Calculated properties

| Crystal | Symmetry | System | Functional | Remark | Result |
|---|---|---|---|---|---|
| Zr2InGa | P4/mmm | - | DFT (PBEsol) | - | θD from the mean sound velocity 325.4 K |
| MgBeSe2 | I-42d | Mg vacancy | HSE06 hybrid DFT | - | (-/0) charge transition level above the VBM 1.30 eV; (-/0) charge transition level below the CBM 2.35 eV; (2-/-) charge transition level above the VBM 1.33 eV; (2-/-) charge transition level below the CBM 2.31 eV |
| SrGeTeO₆ | P312 | 300 K | r2SCAN meta-GGA | - | median mean free path of heat carriers 35 nm; median speed of heat-carrying phonons 3.1 km s⁻¹; thermal-conductivity-weighted median phonon lifetime 12 ps |
| chromium nitride (CrN) | I4/mmm | - | AM05 | - | magnetic moment per atom 0.00 Bohr magnetons per atom |
| ordered Mg₀.₅Hg₀.₅S | R3m | - | DFT-LDA | - | energy difference ΔE with respect to the P-4m2 phase 1.96 meV/atom |
| TaWB | Cmcm | - | r2SCAN meta-GGA | metallic, and in good metals electrons carry most of the heat | carrier thermal conductivity at 300 K according to the Wiedemann–Franz law 55 W/(m K); B/G ratio 1.59; longitudinal elastic wave velocity (vl) 5.91 km s⁻¹; transverse sound velocity 3.46 km s⁻¹; average sound velocity 3.83 km s⁻¹; Debye temperature 488 K; κ_min 1.3 W/(m K) |
| Sc₃CSbN | P-3m1 | - | r2SCAN meta-GGA | - | density of states at the Fermi level 0.24 per eV per atom |
| Ag₂NiInF₇ weberite | - | - | r2SCAN+U | - | B/G ratio 3.52; longitudinal elastic wave velocity (vl) 4.35 km s⁻¹; transverse sound velocity 1.97 km s⁻¹; average sound velocity 2.23 km s⁻¹; Debye temperature 274 K; κ_min 0.79 W/(m K) |
| LiCuIn₂Se₄ | I-4 | - | the RPA on formation and cohesion (on r2SCAN's orbitals) | - | RPA cohesive energy 3.18 eV/atom |
| InSb₂Se₃ | P-3m1 | V_Sb× defect (3-fold site), 48 atoms per supercell, pure elements as reference | rVV10 | - | E_f 1.57 eV |
| YMnRuGe₂ | I-4m2 | - | r2SCAN meta-GGA | - | E_form -0.68 eV/atom |
| NaCaAlF6 | P321 | - | r2SCAN shifted to the HSE06 gap | - | RI (long-wavelength limit) 1.37; high-frequency dielectric constant 1.88; real part of the complex refractive index at 589 nm 1.37; zero-frequency electronic birefringence Δn(0) 0.000; double refraction for 589 nm light 0.000; V-number 120 |
| magnesium ferrite (MgFe₂O₄) | C2/m | - | r2SCAN+U | - | electron density-of-states effective mass 17 mₑ; Nc at 300 K 1.8e+21 cm⁻³; splitting between the lowest CB and the next like-spin CB 0.00 eV; valence-band hole effective mass 3.0 mₑ; hole density-of-states effective mass 5.4 mₑ; effective density of states in the valence band at 300 K 3.1e+20 cm⁻³ |
| Y₃Ni₇B₂ | R-3m | - | r2SCAN meta-GGA | - | plasma frequency ωp 3.01 eV; rms electron group velocity at EF 2.76 ×10⁵ m/s; ρ0 × λ 16.4 ×10⁻¹⁶ Ω m²; ωp,min 2.74 eV; largest principal plasma frequency 3.50 eV; product of resistivity and electron mean free path along the most favourable axis 13.4 ×10⁻¹⁶ Ω m² |
| BaInGa₂Sn | Imm2 | - | r2SCAN meta-GGA | - | occupation n_4s per Ga atom 1.2; normalized first moment of the occupied Ga 4s projected density of states about EF -6.29 eV; occupation n_4p per Ga atom 2.2; normalized first moment of the occupied Ga 4p projected density of states about EF -3.33 eV; occupation n_5s per Sn atom 1.3; normalized first moment of the occupied Sn 5s projected density of states about EF -7.82 eV |
| Ca₄Pt₃Au | P4/mmm | - | r2SCAN meta-GGA | - | C11 117 GPa; C12 46.9 GPa; C13 53.9 GPa; C33 107 GPa; C44 34.5 GPa; C66 28.0 GPa |
| Sc₃Ni₂ | R-3 | - | r2SCAN meta-GGA | - | hyperbolic bandwidth 0.00 eV; average interband ε₂ between 800 and 2500 nm 44 |
| LiMgVO₄ | Cmcm | - | r2SCAN meta-GGA | - | V–O nearest-neighbor distance 1.68 Å; Li–O nearest-neighbor distance 1.93 Å; Mg–O nearest-neighbor distance 2.07 Å |
| AgSc(SeO4)2 | C2/m | at 300 K | r2SCAN meta-GGA | - | a-axis lattice thermal conductivity of a single 100 nm grain 1.1 W/(m K) |
| Sc₅PtCu₄ | P4/mmm | - | r2SCAN meta-GGA | - | Sc–Cu nearest-neighbor distance 2.80 Å; Sc–Pt nearest-neighbor distance 2.82 Å |
| NaLiTcBr₆ | P-31c | - | r2SCAN+rVV10 shifted to the HSE06 gap | - | RI (long-wavelength limit) 2.12; high-frequency dielectric constant 4.50; real part of the complex refractive index at 589 nm 2.30; zero-frequency electronic birefringence Δn(0) 0.003; double refraction for 589 nm light 0.015; absorption threshold for vertical transitions at α = 1 μm⁻¹ 2.70 eV |
| Ca₄Zr₃O₁₀ | I4/mmm | - | r2SCAN+rVV10 | - | reciprocal of the direction-averaged inverse hole effective mass 1.381 mₑ |
| U₂PtAl₃ | P6₃/mmc | - | r2SCAN meta-GGA | - | occupation n_6d per U atom 3.0; normalized first moment of the occupied U 6d projected density of states about EF -2.57 eV; occupation n_5f per U atom 2.9; normalized first moment of the occupied U 5f projected density of states about EF -0.74 eV; occupation n_5d per Pt atom 8.9; normalized first moment of the occupied Pt 5d projected density of states about EF -4.00 eV |
| Ba₈ZnB₆N₁₂ | Fd-3m | - | an estimate of Ce³⁺'s light (PBEsol ΔSCF and a learned potential's force constants) | in a strongly distorted host | estimated Ce³⁺ Stokes shift 0.50 eV; estimated PL linewidth of each Ce(III) doublet component at T = 300 K 290 meV |
| CaCuGe | P63/mmc | - | r2SCAN meta-GGA | - | plasma frequency ωp 4.94 eV; rms electron group velocity at EF 6.42 ×10⁵ m/s; ρ0 × λ 14.0 ×10⁻¹⁶ Ω m²; ωp,min 3.50 eV; largest principal plasma frequency 5.52 eV; product of resistivity and electron mean free path along the most favourable axis 12.2 ×10⁻¹⁶ Ω m² |
| Sr₃CoRuO₆ | C2/c | (110)-oriented surface, O termination above Sr and Co, from the bulk band edges | r2SCAN+U | - | surface IP 3.41 eV |
| orthorhombic Ti₃Sn | - | - | r2SCAN meta-GGA | - | wavenumber shift per unit pressure of the highest-lying mode 4.4 cm-1/GPa; mode Grüneisen parameter of the highest-frequency phonon 1.86; γ_min for phonon modes with ω ≥ 50 cm-1 0.5; B0 109 GPa |
| CaMgAu₄ | C2/m | - | r2SCAN meta-GGA | - | absorption cross section per unit volume of a small sphere in water from 400 to 700 nm 28 μm²/μm³; absorption cross section per unit volume of a small sphere in water from 700 to 1350 nm 5.4 μm²/μm³ |
| Mg5RhPd4 | P4/mmm | - | r2SCAN meta-GGA | - | imaginary part of the interband dielectric function at 3 eV 7.6; imaginary part of the interband dielectric function at 5 eV 4.5 |
| Na₃Cu₃As₂ | R-3m | - | r2SCAN meta-GGA | - | mean atoms-in-molecules (AIM) charge on Na 0.83 e; mean atoms-in-molecules (AIM) charge on Cu -0.07 e; mean atoms-in-molecules (AIM) charge on As -1.14 e |
| BaGaAlTe4 | P4/nbm | V on Ga's site, in the growth that favours it most | r2SCAN+rVV10 with HSE06 band edges | - | formation energy (EF = Eg/2) 0.74 eV |
| Cs₃Tl₃PbCl₈ | R-3m | - | r2SCAN+rVV10 | - | occupation n_5p per Cs atom 6.0; mean energy of the filled cesium 5p states measured from the valence band edge -6.74 eV; occupation n_6s per Tl atom 2.0; mean energy of the filled thallium 6s states measured from the valence band edge -2.86 eV; occupation n_6p per Tl atom 0.7; occupation n_6s per Pb atom 2.0 |